Computed values

| compound | space group | theory | result | lab value |
|---|---|---|---|---|
| hcp Hf | P63/mmc | DFT-r2SCAN | average linear thermal expansion coefficient at 300 K 6.4 ×10⁻⁶ K⁻¹; mean CLTE, 300 K to 1000 K 6.6 ×10⁻⁶ K⁻¹; direction-averaged linear thermal expansivity at 300 K from a full quasi-harmonic calculation 6.5 ×10⁻⁶ K⁻¹; electronic contribution to the CTE 0.1 ×10⁻⁶ K⁻¹; thermodynamic Gruneisen parameter (300 K) 1.14; (∂P/∂T)_V at 300 K 2.1 MPa/K | linear thermal expansion coefficient = 5.9 10⁻⁶/K (hcp), Grüneisen parameter = 0.98 |
| orthorhombic MoO₃ | - | r2SCAN+rVV10 | average linear thermal expansion coefficient at 300 K 15.9 ×10⁻⁶ K⁻¹; thermodynamic Gruneisen parameter (300 K) 0.75; (∂P/∂T)_V at 300 K 1.8 MPa/K; relative volume increase due to zero-point motion 0.66 % of volume; 300 K volume 12.57 Å³/atom; density ρ at T = 300 K 4.75 g/cc | volume = 12.68 Å³/atom (diffraction), density = 4.7 g/cm³ (298 K) |
| CoGa3 | P42/mnm | DFT-r2SCAN | average linear thermal expansion coefficient at 300 K 9.7 ×10⁻⁶ K⁻¹; mean CLTE, 300 K to 1000 K 10.6 ×10⁻⁶ K⁻¹; direction-averaged linear thermal expansivity at 300 K from a full quasi-harmonic calculation 10.3 ×10⁻⁶ K⁻¹; electronic contribution to the CTE 0.2 ×10⁻⁶ K⁻¹; thermodynamic Gruneisen parameter (300 K) 1.24; (∂P/∂T)_V at 300 K 3.2 MPa/K | - |
| sulvanite-type TaCu₃S₄ | - | DFT-r2SCAN | average linear thermal expansion coefficient at 300 K 14.4 ×10⁻⁶ K⁻¹; mean CLTE, 300 K to 1000 K 15.1 ×10⁻⁶ K⁻¹; direction-averaged linear thermal expansivity at 300 K from a full quasi-harmonic calculation 15.4 ×10⁻⁶ K⁻¹; thermodynamic Gruneisen parameter (300 K) 0.99; (∂P/∂T)_V at 300 K 1.8 MPa/K; relative volume increase due to zero-point motion 0.62 % of volume | - |
| hexagonal Ru₇Ta | No. 187 | DFT-r2SCAN | average linear thermal expansion coefficient at 300 K 6.6 ×10⁻⁶ K⁻¹; mean CLTE, 300 K to 1000 K 7.0 ×10⁻⁶ K⁻¹; direction-averaged linear thermal expansivity at 300 K from a full quasi-harmonic calculation 6.9 ×10⁻⁶ K⁻¹; electronic contribution to the CTE 0.1 ×10⁻⁶ K⁻¹; thermodynamic Gruneisen parameter (300 K) 2.15; (∂P/∂T)_V at 300 K 6.1 MPa/K | - |
| lithium niobite (NbLiO₂) | - | DFT-r2SCAN | average linear thermal expansion coefficient at 300 K 11.5 ×10⁻⁶ K⁻¹; direction-averaged linear thermal expansivity at 300 K from a full quasi-harmonic calculation 12.2 ×10⁻⁶ K⁻¹; thermodynamic Gruneisen parameter (300 K) 1.62; (∂P/∂T)_V at 300 K 5.2 MPa/K; relative volume increase due to zero-point motion 1.09 % of volume; 300 K volume 9.68 Å³/atom | volume = 9.66 Å³/atom (diffraction) |
| cubic CdMg₃Te₄ | No. 215 | r2SCAN+rVV10 | average linear thermal expansion coefficient at 300 K 4.8 ×10⁻⁶ K⁻¹; mean CLTE, 300 K to 1000 K 5.4 ×10⁻⁶ K⁻¹; direction-averaged linear thermal expansivity at 300 K from a full quasi-harmonic calculation 5.0 ×10⁻⁶ K⁻¹; thermodynamic Gruneisen parameter (300 K) 0.49; (∂P/∂T)_V at 300 K 0.57 MPa/K; relative volume increase due to zero-point motion 0.39 % of volume | - |
| rhombohedral ScY₃O₆ | No. 148 | DFT-r2SCAN | average linear thermal expansion coefficient at 300 K 6.5 ×10⁻⁶ K⁻¹; mean CLTE, 300 K to 1000 K 7.7 ×10⁻⁶ K⁻¹; direction-averaged linear thermal expansivity at 300 K from a full quasi-harmonic calculation 6.6 ×10⁻⁶ K⁻¹; thermodynamic Gruneisen parameter (300 K) 1.27; (∂P/∂T)_V at 300 K 3.0 MPa/K; relative volume increase due to zero-point motion 0.64 % of volume | - |